DFT results

[r²SCAN] Zn4Ca3Si4 [Immm]: mean Bader charge (Ca) = 1.40 e, mean Bader charge (Zn) = -0.17 e, mean Bader charge (Si) = -0.88 e
[r²SCAN] InCaF5 [C2/c]: mean phonon frequency (Ca) = 223 cm-1, mean phonon frequency (In) = 190 cm-1, mean phonon frequency (F) = 262 cm-1
[r2SCAN+rVV10] SrRbCs2Br5 [Immm]: field gradient Vzz (Cs) = -5.69 ×10²¹ V/m², field gradient's asymmetry (Cs) = 0.02, quadrupole coupling size (Cs) = 0.472 MHz, highest NQR line (Cs) = 0.101 MHz, field gradient Vzz (Rb) = -1.41 ×10²¹ V/m², field gradient's asymmetry (Rb) = 0.90
[r2SCAN shifted to the HSE06 gap] RaUSi2O8 [Cmcm]: onset of direct absorption at 1 per μm = 4.91 eV, calculated onset above band gap = 0.30 eV, onset of direct absorption at 10 per μm = 5.38 eV, direct absorption at 589 nm = 0.00 per μm, efficiency of an ideal solar cell 0.5 μm thick by direct absorption = 0.0 %
[r²SCAN] Au4Pt3La2 [Fmmm]: colour CIELAB (L*) = 80, colour CIELAB (a*) = 1, colour CIELAB (b*) = 5, colour CIELAB (C*) = 5
[r2SCAN+rVV10] Rb3Ce3ZrS8 [R-3m]: magnetisation = 0.026 T
[r2SCAN+rVV10] C12H14Cl4N4O2Pt [P-1]: distance to the next valence band = 0.03 eV
[r²SCAN] BeS [P42/mnm]: lowest optical phonon at the zone centre (negative if imaginary) = 72.99 cm⁻¹, mean lattice thermal conductivity at 300 K = 67.19 W/(m K), lattice thermal conductivity across the c axis at 300 K = 53.08 W/(m K), lattice thermal conductivity along the c axis at 300 K = 95.41 W/(m K), mean lattice thermal conductivity at 300 K with a single isotope of each element = 70.21 W/(m K)
[r²SCAN] Al3CuIrCoHf3 [P-6]: quadrupole coupling size (Co) = 88.5 MHz, highest NQR line (Co) = 19.0 MHz, field gradient Vzz (Cu) = 4.06 ×10²¹ V/m², field gradient's asymmetry (Cu) = 0.00, quadrupole coupling size (Cu) = 21.6 MHz, highest NQR line (Cu) = 10.8 MHz
[r²SCAN] Mn4Ti5 [R-3]: largest atomic moment = 2.60 μB, magnetisation = 0.25 T, size of the spin polarisation at Fermi level = 63 %
[r²SCAN] SnCuRh2 [P4/mmm]: unscreened plasma energy of free electrons = 3.71 eV, least unscreened plasma energy over polarisations = 3.54 eV, lowest plasmon = 18.11 eV, sunlight absorbed by an opaque piece = 45 %, daylight through a 10 nm film = 24 %, width of hyperbolic range = 0.00 eV
[r2SCAN+rVV10] amorphous hafnium aluminum silicon oxynitride (Al/(Hf+Al+Si) = 0.25, Si/(Hf+Al+Si) = 0.05, N/(N+O) = 0.5) (remark: a learned potential made the glass): harmonic heat capacity (100 K) = 0.117 J/(g K), harmonic heat capacity (150 K) = 0.174 J/(g K), harmonic heat capacity (200 K) = 0.222 J/(g K), harmonic heat capacity (250 K) = 0.260 J/(g K), harmonic heat capacity (300 K) = 0.288 J/(g K), harmonic heat capacity (400 K) = 0.326 J/(g K)
[r²SCAN] melilite-type MgBa2Si2O7, (100) facet, outermost layer O, subsurface Ba: surface energy = 1.20 J/m²
[r2SCAN+U+rVV10] SnCoO4 [Pbcn]: volume = 10.6 Å³ per atom
[r²SCAN] Rh2Zn [Cm]: interband ε2 (3 eV) = 13, interband ε2 (5 eV) = 6.2
[HSE12s] Sn2NiAuBa, thin film exposing the (100) face, thickness ≈ 9 Å, indices referred to the ordered cell, Si substituted for the outermost Sn: calculated band gap = 0.00 eV
[SCAN] InScSe2 [R3m] (remark: doubtful: it includes the strain energy of another functional's geometry): formation energy = -1.32 eV per atom
[HSE06] V2MgO5 [Cmcm], (001) facet, outermost layer O, subsurface V, from the bulk band edges: surface ionization energy = 6.41 eV
[revPBE+D3] normal spinel Al2MgO4 (remark: the highest polar mode's): TO phonon at Γ = 672 cm⁻¹
[r²SCAN] quadruple perovskite Mn7BiO12 [Cm]: calculated whole band gap of the insulating spin = 3.34 eV
[r2SCAN+rVV10] Cs2BaNp2S7 [I4/mmm]: formation energy = -1.71 eV per atom
[PBEsol] Ag2RbSbS4 [P3221]: calculated least direct gap = 0.59 eV
[PBEsol] Ni3YP3 [I4/mmm]: volume = 14.2 Å³ per atom
[MACE-MPA-0 (machine-learned potential)] AlInBP3 [Imm2]: formation energy = -0.14 eV per atom
[r2SCAN+rVV10] YTlSe2 [R-3m], evaluated at temperature T = 300 K: frequency below which heat is carried in 100 nm grains (50%) = 69 cm-1, frequency below which heat is carried in 100 nm grains (90%) = 176 cm-1
[PBEsol] TaVGe [I4/mmm]: lowest optical phonon at the zone centre (negative if imaginary) = 101.4 cm⁻¹
[PET-OMat-S (machine-learned potential)] Mg2Zn3S2Te3 [Cm], neutral Zn vacancy (site 2 of 3), 30-atom cell, from the pure elements: formation energy = 2.28 eV
[r²SCAN] Fe2CrCSn [P4/mmm], +3% uniaxial deformation along [001], cell otherwise fixed: lowest optical phonon at the zone centre (negative if imaginary) = 135.0 cm⁻¹
[HSE06] ScSb3Te6 [R-3m], Te antisite on the Sb site: transition level above valence band (+1/-1) = 0.57 eV, transition level below conduction band (+1/-1) = 0.45 eV
[r²SCAN] Gd2Si2O7 [Pnma]: volume = 13.2 Å³ per atom [measured: Gd2Si2O7 (P-1): volume 12.29 Å³/atom (diffraction)]
[r²SCAN] Mo4Nb3 [I4/mmm]: shear modulus = 87.1 GPa, Young's modulus = 232 GPa, Poisson ratio = 0.33, density = 9.50 g/cm³, hydrostatic bulk modulus = 231 GPa, universal anisotropy index = 0.71
[HSE06] InGaZnO4 [P2/m], Si on Ga's site next to a vacancy of In, an ordered alloy (remark: Si_Ga–v_In(+1) can rearrange into a lower defect; the host may rearrange around Si_Ga–v_In(+1); Si_Ga–v_In(0) can rearrange into a lower defect; Si_Ga–v_In can rearrange into a lower defect): metastable transition level above valence band (+1/0) = 1.34 eV, metastable transition level below conduction band (+1/0) = 1.64 eV